First-principles data

QSGW with the vertex run on BaCdSbH in P3m1, No. 156 finished: Eg (QSGW with vertex corrections) = 1.80 eV, vertex-corrected QSGW direct band gap = 1.84 eV
SCAN run on ordered Sc0.5In0.5N in R-3m, No. 166 finished: hole conductivity effective mass (directional harmonic mean) = 0.420 mₑ
r²SCAN+rVV10 run on CrI2 in Pbcn, No. 60 finished: density = 5.43 g cm⁻³, ΔE vs. competing phases = 55 meV per atom, E_coh = 2.76 eV/atom, D(EF) = 0.29 per eV per atom [experiment: CrI2 (monoclinic, C2/m): density = 5.196 g/cm³; CrI2 (phase not stated): cohesive energy = 2.65 eV per atom (heats of formation)]
r²SCAN, harmonic run on LiCa2In in Fm-3m finished: lowest Γ-point optical phonon frequency (r2SCAN, negative if imaginary) = 102 cm-1, highest optical phonon frequency at the Gamma point calculated with r2SCAN without LO/TO splitting = 238 cm-1, min. cell-doubling phonon freq. (r2SCAN, imaginary as negative) = 49 cm-1, largest imaginary phonon frequency (r2SCAN, given as negative, 0 if none) = 0 cm-1, highest phonon frequency calculated with r2SCAN = 266 cm-1, centre of gravity of the r²SCAN vibrational density of states = 144 cm-1
GGA-PBEsol run on cristobalite-type BPO4 in I-4, No. 82, +1% biaxial strain parallel to (100) finished: Poisson's ratio (Hill) = 0.092, polycrystalline longitudinal elastic wave velocity vl = 7.031 km s⁻¹, shear sound speed (polycrystalline) = 4.713 km s⁻¹, θD from the mean sound velocity = 692.0 K
GGA-PBEsol run on HfSiC2 in P-4m2, No. 115 (remark: without LO-TO splitting) finished: highest optical phonon frequency at Γ = 747 cm-1
PBEsol, quasi-harmonic to first order run on RbSrBi in P4/nmm, No. 129 finished: direction-averaged linear CTE at 300 K from PBEsol = 21.7 10⁻⁶/K, PBEsol Grüneisen parameter γ at 300 K = 1.28, (∂P/∂T)_V at 300 K from PBEsol = 1.10 MPa/K
GGA-PBEsol run on MoAl2 in P4/mmm finished: ab-plane electron-phonon resistivity at 300 K = 18.76 μΩ·cm, c-axis resistivity due to electron-phonon scattering at 300 K = 23.96 μΩ·cm, λep = 0.296, average distance an electron travels between collisions at 300 K = 8.473 nm [experiment: MoAl2 (phase not stated): resistivity = 241 μΩ cm (293 K)]
GGA-PBE run on HgGa2 in Fm-3m, No. 225 (remark: doubtful) finished: average vF = 11.33 10⁵ m/s
GGA-PBEsol run on IrAs3 in Im-3 finished: GH = 90.18 GPa, isotropic Young's modulus in the Voigt–Reuss–Hill (VRH) scheme = 223.8 GPa, single-crystal elastic constant C11 = 276.1 GPa, single-crystal elastic constant C12 = 78.06 GPa, single-crystal elastic constant C44 = 84.72 GPa
r²SCAN run on perovskite KMgF3 finished: density = 3.17 g cm⁻³, ΔE vs. competing phases = -24 meV per atom, E_coh = 4.62 eV/atom [experiment: density = 3.151 g/cm³ (perovskite, single crystal, 298 K, bulk density)]
HSE run on cubic Li2S, pressure: 3 GPa finished: calculated band gap Eg = 4.31 eV
r²SCAN run on tetragonal LaC2 in I4/mmm, No. 139, +2.4% biaxial strain in (001), no Poisson relaxation finished: product of resistivity and electron mean free path in the ab plane = 16.06 10⁻¹⁶ Ω m², c-axis resistivity scaling figure of merit (ρ0λ) = 9.847 10⁻¹⁶ Ω m², strain energy = 12.45 meV per atom, average in-plane stress (tensile positive) = 4.548 GPa
r²SCAN+rVV10 run on KTl2PdCl5 in P4/mmm finished: atomic volume = 28.5 Å³/atom
r²SCAN+rVV10 run on LiI in P63mc, No. 186 finished: formation energy per atom = -1.36 eV/atom [experiment: LiI (NaCl type, Fm-3m): formation enthalpy = -64.6 kcal/mol (298 K)]
r²SCAN+D3(BJ) run on zinc blende GaAs finished: atomic volume = 22.6 Å³/atom [experiment: volume = 22.59 Å³/atom (diffraction)]
r²SCAN run on K2Ra in P63/mmc, No. 194 finished: net magnetization = 0.09 μ_B/atom
r²SCAN run on KAgBr2 in P-3m1, on the lattice of KAgCl2 finished: hole conductivity effective mass (directional harmonic mean) = 0.963 mₑ
PBE+D3(BJ) run on InGaSeTe in P3m1, No. 156, two-dimensional crystal, number of layers: 3 finished: cleaving energy = 0.38 J/m^2
r²SCAN run on Zr3GeO8 in I-42m finished: density = 5.97 g cm⁻³, ΔE vs. competing phases = 2 meV per atom, E_coh = 6.91 eV/atom
HSE06@PBE run on B3 ZnO finished: calculated band gap Eg = 2.44 eV [experiment: band gap = 3.27 eV (zinc blende)]
PET-OMAD-S (machine-learned potential) run on L12 Ag3Au finished: GH = 41.59 GPa, isotropic Young's modulus in the Voigt–Reuss–Hill (VRH) scheme = 112.1 GPa, maximum zone-centre phonon frequency ω_max of the modelled cell = 168.9 cm-1, ΔE_mix vs. Fm-3m Au and Fm-3m Ag = -40.57 meV per atom, Poisson's ratio (Hill) = 0.348, polycrystalline longitudinal elastic wave velocity vl = 3.705 km s⁻¹
HSEsol run on vacancy-ordered double perovskite Rb2TiCl6 in Fm-3m finished: atomic volume = 27.2 Å³/atom [experiment: volume = 27.13 Å³/atom (diffraction)]
GGA-PBE run on half-Heusler HfPtGe, uniaxial strain ∥ [001]: +1.6% finished: calculated band gap Eg = 1.12 eV